Computed values

Within MACE-MPA-0 (machine-learned potential), monoclinic MnZrS$_3$ in P2$_1$/m (remark: without LO-TO splitting) is found to have a highest Γ-point phonon frequency of 327 cm^-1. Li5CuO4 in C2/m (-1% biaxial strain in the (100) plane) was studied in DFT-r2SCAN (remark: without LO-TO splitting), where its highest Γ-point phonon frequency equals 660 cm^-1. Within DFT (LDA), tetragonal BeO (beryllium oxide) in P4$_2$/mnm (remark: without LO-TO splitting) is found to have a highest Γ-point phonon frequency of 989 cm^-1. In experiments on BeO (bromellite, P63mc), the highest zone-centre phonon is 1097 cm⁻¹ (Raman). Within PET-MAD-S 1.6 (machine-learned potential), Zr4Ta3TiGe4 in I-42m (remark: without LO-TO splitting) is found to have a highest Γ-point phonon frequency of 279 cm^-1. rhombohedral In$_3$GaSe$_2$S$_2$ in R3m (+1.5% uniaxial strain along [11-20]) was studied in rVV10 (remark: without LO-TO splitting), where its highest Γ-point phonon frequency equals 266 cm^-1. Within PET-OMAD-S (machine-learned potential), rhombohedral RbNa$_2$Li$_3$P$_2$ in R$\bar{3}$m (remark: without LO-TO splitting) is found to have a highest Γ-point phonon frequency of 594 cm^-1. Within DFT-PBEsol, rock-salt yttrium nitride (+1.2% shear strain between [001] and [110]) (remark: without LO-TO splitting) is found to have a highest Γ-point phonon frequency of 196 cm^-1. Fe3Ge in Fm-3m (+3% biaxial strain in the (110) plane) was studied in DFT-HSE06 (remark: doubtful: the cells may be in different spin or electronic states, so their differences needn't come from the stated change; without LO-TO splitting), where its highest Γ-point phonon frequency equals 300 cm^-1. Within DFT-PBEsol, Ta3WRu2 in P4/mmm (remark: without LO-TO splitting) is found to have a highest Γ-point phonon frequency of 203 cm^-1. Within DFT-r2SCAN, orthorhombic Hf$_2$AlSi$_2$ in Immm (remark: without LO-TO splitting) is found to have a highest Γ-point phonon frequency of 457 cm^-1. Within DFT-r2SCAN, orthorhombic In$_2$Ga$_2$AlSb$_5$ in Imm2 (remark: without LO-TO splitting) is found to have a highest Γ-point phonon frequency of 313 cm^-1. trigonal TlInRuH$_6$ in P312 was studied in DFT-r2SCAN (remark: without LO-TO splitting), where its highest Γ-point phonon frequency equals 1862 cm^-1. trigonal YAlN$_2$ in P3m1 (-0.5% biaxial strain in the (10-10) plane) was studied in DFT-PBEsol (remark: without LO-TO splitting), where its highest Γ-point phonon frequency equals 709 cm^-1. Ba6Bi3N2 in I4/mmm was studied in DFT-PBEsol (remark: without LO-TO splitting), where its highest Γ-point phonon frequency equals 304 cm^-1. Within DFT-r2SCAN, cubic aluminum arsenide (-1% biaxial strain in the (111) plane) (remark: without LO-TO splitting) is found to have a highest Γ-point phonon frequency of 365 cm^-1. Experiment gives unstrained AlAs (zinc blende, F-43m) a highest zone-centre phonon of 363 cm⁻¹ (Raman). Ba2MnTeO6 in Fm-3m was studied in DFT-r2SCAN (remark: not the ground state; without LO-TO splitting), where its highest Γ-point phonon frequency equals 658 cm^-1. rhombohedral MgY$_2$Te$_4$ in R$\bar{3}$m (on the lattice of MgBi2Te4) was studied in rVV10 (remark: without LO-TO splitting), where its highest Γ-point phonon frequency equals 217 cm^-1. cubic Fe$_2$Pt in Fd$\bar{3}$m was studied in PET-OMat-S (machine-learned potential) (remark: without LO-TO splitting), where its highest Γ-point phonon frequency equals 359 cm^-1. Within DFT-PBEsol, orthorhombic HfTaB$_4$ in Pmmm (remark: without LO-TO splitting) is found to have a highest Γ-point phonon frequency of 830 cm^-1. hexagonal gadolinium oxide (-3.6% biaxial strain in the (10-10) plane) was studied in PET-OMat-S (machine-learned potential) (remark: without LO-TO splitting), where its highest Γ-point phonon frequency equals 481 cm^-1. As measured, unstrained Gd2O3 (Ia-3) has a highest zone-centre phonon of 569 cm⁻¹ (powder, Raman). orthorhombic Ga$_3$AlAs$_2$Sb$_2$ in Cmm2 was studied in DFT-r2SCAN (remark: without LO-TO splitting), where its highest Γ-point phonon frequency equals 335 cm^-1. Within DFT-r2SCAN, orthorhombic Na$_2$PbO$_2$ (sodium plumbite) in Pbcn (remark: without LO-TO splitting) is found to have a highest Γ-point phonon frequency of 536 cm^-1. Within PET-OMAD-S (machine-learned potential), rhombohedral La$_2$SrSnO$_6$ in R$\bar{3}$ (remark: without LO-TO splitting) is found to have a highest Γ-point phonon frequency of 568 cm^-1. Within DFT-r2SCAN, Pt2AlCrO8 in Immm (remark: without LO-TO splitting) is found to have a highest Γ-point phonon frequency of 774 cm^-1. Within DFT-r2SCAN, monoclinic MnTiVSe$_2$S$_2$ in Cm (remark: without LO-TO splitting) is found to have a highest Γ-point phonon frequency of 384 cm^-1. Within r²SCAN+U+rVV10, rhombohedral MnTiF$_6$·6H$_2$O in R$\bar{3}$ (remark: without LO-TO splitting) is found to have a highest Γ-point phonon frequency of 3657 cm^-1. Within MACE-MPA-0 (machine-learned potential), tetragonal BaFe$_2$Si$_2$N in I4/mmm (remark: without LO-TO splitting) is found to have a highest Γ-point phonon frequency of 691 cm^-1. hexagonal HfVN$_2$ in P$\bar{6}$ was studied in PET-MAD-S 1.6 (machine-learned potential) (remark: without LO-TO splitting), where its highest Γ-point phonon frequency equals 720 cm^-1. K2CdSnO4 in I-4 was studied in DFT-PBEsol (remark: without LO-TO splitting), where its highest Γ-point phonon frequency equals 645 cm^-1. Within r²SCAN+D3(BJ), monoclinic C$_{12}$H$_{12}$O$_4$ in C2/m (at 3 GPa) (remark: without LO-TO splitting) is found to have a highest Γ-point phonon frequency of 3237 cm^-1. Within r²SCAN+rVV10, orthorhombic Cs$_3$FeSe$_3$ in Cmce (remark: has imaginary modes; without LO-TO splitting) is found to have a highest Γ-point phonon frequency of 276 cm^-1. Within DFT (LDA), chalcopyrite zinc tin arsenide (+1% biaxial strain in the (001) plane) (remark: without LO-TO splitting) is found to have a highest Γ-point phonon frequency of 246 cm^-1.